Simulation summary

Ba$_3$NF$_3$ [P2$_1$/m]
functional: r2SCAN + SOC
remark: The undoped crystal's own electrons and holes change the coefficient by 10 μV/K or more up to 10¹⁸ per cm³ at 900 K, and the second set's often at heavier doping and lower temperature too. Those values hang on the gap, and on giving electrons and holes the same relaxation time. r2SCAN usually makes a gap too narrow. HSE06 gives these bands a gap of 2.27 eV
undoped Seebeck coefficient at 900 K: -716 uV/K

Co$_2$P$_5$O$_{16}$ [P2/c]
functional: DFT-r2SCAN
elongation of the Wulff shape: 1.05
equilibrium morphology flatness: 1.2
area fraction of the dominant facet family in the Wulff shape: 35 %
mean specific surface energy of the Wulff polyhedron: 0.913 J/m^2
formation energy ΔE$_f$ for a 5 nm crystallite: -1.884 eV per atom
equilibrium crystal shape (ECS) sphericity Ψ: 0.89

MgFePd$_4$Ga$_2$ [P4/mmm]
functional: DFT-r2SCAN
V$_{zz}$(Mg): 0.06 ×10²¹ V/m²
electric field gradient asymmetry η at the magnesium nucleus: 0.00
Mg quadrupolar coupling constant C$_Q$ (absolute value): 0.283 MHz
highest nuclear quadrupole resonance frequency of magnesium: 0.085 MHz
V$_{zz}$(Fe): 2.07 ×10²¹ V/m²
electric field gradient asymmetry η at the iron nucleus: 0.00

M-SmTaO$_4$
functional: DFT-r2SCAN
stiffness matrix element C$_{11}$: 273 GPa
stiffness matrix element C$_{12}$: 77.5 GPa
stiffness matrix element C$_{13}$: 137 GPa
stiffness matrix element C$_{22}$: 229 GPa
stiffness matrix element C$_{23}$: 107 GPa
stiffness matrix element C$_{33}$: 291 GPa

SrZnO$_2$ [Pnma]
functional: DD-r2SCANH with spin-orbit coupling
calculated VBM–CBM gap: 5.02 eV
measured: SrZnO2 (Pnma): band gap 3.95 eV (nanostructure, optical absorption edge)

Ca$_2$Rh$_5$InGa$_2$ [P4/mbm]
functional: DFT-r2SCAN
hyperbolic bandwidth: 0.00 eV
avg. Im ε$_{inter}$ for λ from 800 to 2500 nm: 34

cubic SrTiO$_3$(100) surface, top layer SrO, then TiO$_2$, from the bulk band edges
functional: DFT-r2SCAN
VBM depth below vacuum: 3.67 eV
measured: SrTiO3 (cubic perovskite, Pm-3m): surface ionisation energy 7.5 eV ((001) face, photoelectron spectroscopy)

BeReON2H [R3m], (10-17) surface
functional: r2SCAN+rVV10
remark: may be polar
specific surface energy: 2.10 J/m^2